First-principles data

Calculations on the YCoSn(101) surface (space group No. 62) with DFT (r2SCAN) yield a vacuum work function of 3.35 eV. With r2SCAN+U shifted to the HSE06 gap, we obtain for Rb4SrMn3F12 (space group No. 229) a threshold energy for direct absorption of 10 per micrometer of 7.47 eV, a direct-transition absorption coefficient α(589 nm) of 0.00 per μm and a theoretical maximum power conversion efficiency of a 0.5 μm thick solar cell from direct absorption of 0.0 %. Calculations on Sr2Ag2Zn15 (space group No. 166) with DFT (r2SCAN) yield a plasma frequency ω_p of 4.93 eV, a root-mean-square Fermi velocity of 6.87 ×10⁵ m/s, a ρλ of 15.1 ×10⁻¹⁶ Ω m², a lowest Drude plasma frequency of 4.35 eV, an ω_p,max of 5.92 eV and a ρλ product along the best axis of 11.1 ×10⁻¹⁶ Ω m². Calculations on ZrWSe2Te2 (space group P2/m) with rVV10 yield a lowest q = 0 optical phonon frequency ν_opt (minus sign if imaginary) of 51.20 cm-1. Calculations on rhombohedral Bi2Te3 (space group R-3m) with PBE, Reuss's bound, as under hydrostatic pressure yield a bulk modulus K of 9 GPa. Experimentally, it has a bulk modulus of 28.1 GPa (powder, equation-of-state fit below 3.2 GPa). With PET-OMAD-S (machine-learned potential), we obtain for ordered Ta0.8Nb0.2W (space group No. 123) a bulk modulus K of 229 GPa. With DFT (r2SCAN), we obtain for Ca3N2 (space group R-3c) a dimensionless Fröhlich coupling strength for electrons of 0.835, a polaron binding energy E_pol (electron) of 52 meV, a polaron mass for electrons of 0.34 m_0, an α_h of 2.53, a hole-polaron binding energy E_b of 159 meV and a polaron mass for holes of 4.8 m_0. With MS-B86bl, we obtain for AuCuIn2Bi4 (space group No. 156) a calculated electronic band gap of 0.00 eV. Calculations on Sc4TiAs5 (space group I4/m) with DFT (r2SCAN) yield an average Bader volume of Sc of 10.9 Å^3, an average Bader volume of Ti of 10.9 Å^3 and an average Bader volume of As of 28.6 Å^3. Calculations on Ba3In2As4 (space group No. 15) with r2SCAN+rVV10 yield an average electron effective mass of 0.31 m_0. Calculations on Ni3RhIr2 (space group No. 70) with DFT (r2SCAN) yield an average Bader charge of Ni of 0.22 e, an average Bader charge of Rh of -0.07 e and an average Bader charge of Ir of -0.29 e. Calculations on p-type transport in germanium oxide (GeO2) (space group No. 40) with r2SCAN + SOC (remark: The holes are so heavy that they may hop rather than move in bands, which the calculation assumes) yield a largest ratio of power factor to scattering time at 600 K of 9.2 ×10¹⁰ W/(m K² s) and a largest ratio of power factor to scattering time at 900 K of 9.1 ×10¹⁰ W/(m K² s). Calculations on a film of orthorhombic ScAlO3(100) on cubic GaAs(110) with r2SCAN+rVV10 with HSE06 band edges yield an E_v(ScAlO3) - E_v(GaAs) of -3.63 eV and an E_c(ScAlO3) - E_c(GaAs) of 1.60 eV. Calculations on KTlSiS3 (space group No. 12) with r2SCAN+rVV10 shifted to the HSE06 gap yield a long-wavelength index of refraction of 2.23, an ε_inf of 4.99, a 589 nm refractive index of 2.35, a birefringence Δn at long wavelengths of 0.150, a Δn at 589 nm of 0.189 and a reciprocal dispersive power of 13. Calculations on wolframite-type gallium orthotantalate (space group No. 13) with PET-OMAD-S (machine-learned potential) (remark: without LO-TO splitting) yield a highest phonon wavenumber at q = 0 (without LO–TO splitting) of 813 cm-1. With r2SCAN+U, we obtain for Ba3Ta2VO9 (space group No. 164) (at a temperature of 600 K) a median mean free path Λ of thermal energy carriers of 17 nm, a thermal-conductivity-weighted median phonon group velocity of 2.8 km/s and a κ-weighted median phonon relaxation time of 5.6 ps.